{"compound": "strontium nickel germanide SrNi₄Ge₆", "space_group": "I4̄2m", "method": "r²SCAN", "unscreened plasma frequency [eV]": 3.61, "RMS Fermi velocity [×10⁵ m/s]": 4.17, "ρλ [×10⁻¹⁶ Ω m²]": 16.9, "minimum plasma frequency [eV]": 3.42, "largest principal value of ω_p [eV]": 3.70, "ρ × λ (best axis) [×10⁻¹⁶ Ω m²]": 16.3}
{"compound": "1T-TaS2", "space_group": "P-3m1", "method": "r²SCAN+rVV10", "unscreened plasma frequency [eV]": 4.73, "RMS Fermi velocity [×10⁵ m/s]": 5.87, "ρλ [×10⁻¹⁶ Ω m²]": 13.5, "minimum plasma frequency [eV]": 1.83, "largest principal value of ω_p [eV]": 5.65, "ρ × λ (best axis) [×10⁻¹⁶ Ω m²]": 9.53, "expt.": "TaS2 (P63/mmc): plasma energy = 2.98 eV (single crystal, in the basal plane, in-plane reflectivity)"}
{"compound": "Ba2Au4ZnIn3", "space_group": "P-4m2", "method": "r²SCAN", "unscreened plasma frequency [eV]": 4.16, "RMS Fermi velocity [×10⁵ m/s]": 5.21, "ρλ [×10⁻¹⁶ Ω m²]": 16.4, "minimum plasma frequency [eV]": 3.90, "largest principal value of ω_p [eV]": 4.29, "ρ × λ (best axis) [×10⁻¹⁶ Ω m²]": 14.7}
{"compound": "Sc4Ir7Ge6", "space_group": "Im-3m", "method": "r²SCAN", "unscreened plasma frequency [eV]": 2.58, "RMS Fermi velocity [×10⁵ m/s]": 3.23, "ρλ [×10⁻¹⁶ Ω m²]": 25.4}
{"compound": "La-Pd-Al compound LaPdAl₃", "space_group": "I4mm", "method": "r²SCAN", "unscreened plasma frequency [eV]": 4.44, "RMS Fermi velocity [×10⁵ m/s]": 5.75, "ρλ [×10⁻¹⁶ Ω m²]": 15.0, "minimum plasma frequency [eV]": 4.03, "largest principal value of ω_p [eV]": 4.63, "ρ × λ (best axis) [×10⁻¹⁶ Ω m²]": 14.1}
{"compound": "MgPd2Cu", "space_group": "I4/mmm", "method": "r²SCAN", "unscreened plasma frequency [eV]": 5.46, "RMS Fermi velocity [×10⁵ m/s]": 9.18, "ρλ [×10⁻¹⁶ Ω m²]": 15.5, "minimum plasma frequency [eV]": 5.20, "largest principal value of ω_p [eV]": 5.59, "ρ × λ (best axis) [×10⁻¹⁶ Ω m²]": 15.0}
{"compound": "Y3Pt2Ge4", "space_group": "C2/m", "method": "r²SCAN", "unscreened plasma frequency [eV]": 3.07, "RMS Fermi velocity [×10⁵ m/s]": 4.42, "ρλ [×10⁻¹⁶ Ω m²]": 25.5, "minimum plasma frequency [eV]": 2.62, "largest principal value of ω_p [eV]": 3.65, "ρ × λ (best axis) [×10⁻¹⁶ Ω m²]": 19.7}
{"compound": "calcium nickel carbide Ca₂Ni₅C₃", "space_group": "P4/mbm", "method": "r²SCAN", "unscreened plasma frequency [eV]": 3.03, "RMS Fermi velocity [×10⁵ m/s]": 2.73, "ρλ [×10⁻¹⁶ Ω m²]": 15.7, "minimum plasma frequency [eV]": 2.94, "largest principal value of ω_p [eV]": 3.20, "ρ × λ (best axis) [×10⁻¹⁶ Ω m²]": 12.9}
{"compound": "Hf-Ti-Pt compound Hf₂TiPt", "space_group": "P4/mmm", "method": "r²SCAN", "unscreened plasma frequency [eV]": 3.31, "RMS Fermi velocity [×10⁵ m/s]": 3.69, "ρλ [×10⁻¹⁶ Ω m²]": 17.8, "minimum plasma frequency [eV]": 3.17, "largest principal value of ω_p [eV]": 3.38, "ρ × λ (best axis) [×10⁻¹⁶ Ω m²]": 17.3}
{"compound": "HfOsSi", "space_group": "Ima2", "method": "r²SCAN", "unscreened plasma frequency [eV]": 2.46, "RMS Fermi velocity [×10⁵ m/s]": 3.86, "ρλ [×10⁻¹⁶ Ω m²]": 33.9, "minimum plasma frequency [eV]": 1.60, "largest principal value of ω_p [eV]": 3.57, "ρ × λ (best axis) [×10⁻¹⁶ Ω m²]": 18.0}
{"compound": "GdNiAl4", "space_group": "Cmcm", "method": "r²SCAN", "unscreened plasma frequency [eV]": 3.81, "RMS Fermi velocity [×10⁵ m/s]": 5.52, "ρλ [×10⁻¹⁶ Ω m²]": 20.0, "minimum plasma frequency [eV]": 2.48, "largest principal value of ω_p [eV]": 4.64, "ρ × λ (best axis) [×10⁻¹⁶ Ω m²]": 13.2}
{"compound": "cesium protactinium iodide Cs₂PaI₈", "space_group": "C2/m", "method": "r²SCAN+rVV10", "unscreened plasma frequency [eV]": 1.75, "RMS Fermi velocity [×10⁵ m/s]": 4.84, "ρλ [×10⁻¹⁶ Ω m²]": 166, "minimum plasma frequency [eV]": 0.01, "largest principal value of ω_p [eV]": 3.03, "ρ × λ (best axis) [×10⁻¹⁶ Ω m²]": 55.5}
{"compound": "Ta₄AuC₂P", "space_group": "P6̄m2", "method": "r²SCAN", "unscreened plasma frequency [eV]": 4.11, "RMS Fermi velocity [×10⁵ m/s]": 5.05, "ρλ [×10⁻¹⁶ Ω m²]": 15.7, "minimum plasma frequency [eV]": 3.31, "largest principal value of ω_p [eV]": 4.46, "ρ × λ (best axis) [×10⁻¹⁶ Ω m²]": 13.5}
{"compound": "Ag-Al compound Ag₃Al₄", "space_group": "R3̄m", "method": "r²SCAN", "unscreened plasma frequency [eV]": 7.16, "RMS Fermi velocity [×10⁵ m/s]": 10.6, "ρλ [×10⁻¹⁶ Ω m²]": 10.9, "minimum plasma frequency [eV]": 5.77, "largest principal value of ω_p [eV]": 7.76, "ρ × λ (best axis) [×10⁻¹⁶ Ω m²]": 9.64}
{"compound": "Sc-Hf-Rh compound Sc₂HfRh", "space_group": "Cmcm", "method": "r²SCAN", "unscreened plasma frequency [eV]": 2.79, "RMS Fermi velocity [×10⁵ m/s]": 2.63, "ρλ [×10⁻¹⁶ Ω m²]": 17.4, "minimum plasma frequency [eV]": 1.77, "largest principal value of ω_p [eV]": 3.81, "ρ × λ (best axis) [×10⁻¹⁶ Ω m²]": 9.83}
{"compound": "yttrium nickel silicide YNi₃Si", "space_group": "P4mm", "method": "r²SCAN", "unscreened plasma frequency [eV]": 4.38, "RMS Fermi velocity [×10⁵ m/s]": 3.94, "ρλ [×10⁻¹⁶ Ω m²]": 11.3, "minimum plasma frequency [eV]": 4.23, "largest principal value of ω_p [eV]": 4.67, "ρ × λ (best axis) [×10⁻¹⁶ Ω m²]": 10.5}
{"compound": "scandium tin boride Sc₆Sn₂B", "space_group": "Fm3̄m", "method": "r²SCAN", "unscreened plasma frequency [eV]": 2.64, "RMS Fermi velocity [×10⁵ m/s]": 3.09, "ρλ [×10⁻¹⁶ Ω m²]": 22.8, "transport spin polarization [%]": 39}
{"compound": "C₁₈H₁₂AuS₁₂", "space_group": "P1̄", "method": "r²SCAN+rVV10", "unscreened plasma frequency [eV]": 0.97, "RMS Fermi velocity [×10⁵ m/s]": 1.80, "ρλ [×10⁻¹⁶ Ω m²]": 102, "minimum plasma frequency [eV]": 0.53, "largest principal value of ω_p [eV]": 1.39, "ρ × λ (best axis) [×10⁻¹⁶ Ω m²]": 53.1}
{"compound": "LaPtGeSi₂", "space_group": "I4mm", "method": "r²SCAN", "unscreened plasma frequency [eV]": 4.40, "RMS Fermi velocity [×10⁵ m/s]": 7.61, "ρλ [×10⁻¹⁶ Ω m²]": 20.6, "minimum plasma frequency [eV]": 2.65, "largest principal value of ω_p [eV]": 5.05, "ρ × λ (best axis) [×10⁻¹⁶ Ω m²]": 16.2}
{"compound": "Mg-Ag-Ga-Sn compound MgAg₇Ga₂Sn₂", "space_group": "Cmmm", "method": "r²SCAN", "unscreened plasma frequency [eV]": 7.01, "RMS Fermi velocity [×10⁵ m/s]": 10.6, "ρλ [×10⁻¹⁶ Ω m²]": 11.0, "minimum plasma frequency [eV]": 6.43, "largest principal value of ω_p [eV]": 7.80, "ρ × λ (best axis) [×10⁻¹⁶ Ω m²]": 9.26}
{"compound": "cerium manganese iridium silicide CeMnIrSi₂", "space_group": "I4̄m2", "method": "r²SCAN", "unscreened plasma frequency [eV]": 1.78, "RMS Fermi velocity [×10⁵ m/s]": 1.75, "ρλ [×10⁻¹⁶ Ω m²]": 29.8, "minimum plasma frequency [eV]": 1.70, "largest principal value of ω_p [eV]": 1.94, "ρ × λ (best axis) [×10⁻¹⁶ Ω m²]": 28.8}
{"compound": "plutonium aluminum silicide PuAl₂Si₂", "space_group": "Imma", "method": "r²SCAN", "unscreened plasma frequency [eV]": 1.63, "RMS Fermi velocity [×10⁵ m/s]": 2.32, "ρλ [×10⁻¹⁶ Ω m²]": 48.2, "minimum plasma frequency [eV]": 0.67, "largest principal value of ω_p [eV]": 2.28, "ρ × λ (best axis) [×10⁻¹⁶ Ω m²]": 27.7}
{"compound": "Na5HgS3", "space_group": "C2/c", "method": "r²SCAN", "unscreened plasma frequency [eV]": 1.35, "RMS Fermi velocity [×10⁵ m/s]": 5.36, "ρλ [×10⁻¹⁶ Ω m²]": 160, "minimum plasma frequency [eV]": 0.25, "largest principal value of ω_p [eV]": 2.30, "ρ × λ (best axis) [×10⁻¹⁶ Ω m²]": 56.4}
{"compound": "scandium tungsten gallium carbide Sc₂W₄Ga₃C₃", "space_group": "C2/c", "method": "r²SCAN", "unscreened plasma frequency [eV]": 2.57, "RMS Fermi velocity [×10⁵ m/s]": 2.90, "ρλ [×10⁻¹⁶ Ω m²]": 22.9, "minimum plasma frequency [eV]": 2.22, "largest principal value of ω_p [eV]": 2.91, "ρ × λ (best axis) [×10⁻¹⁶ Ω m²]": 17.7}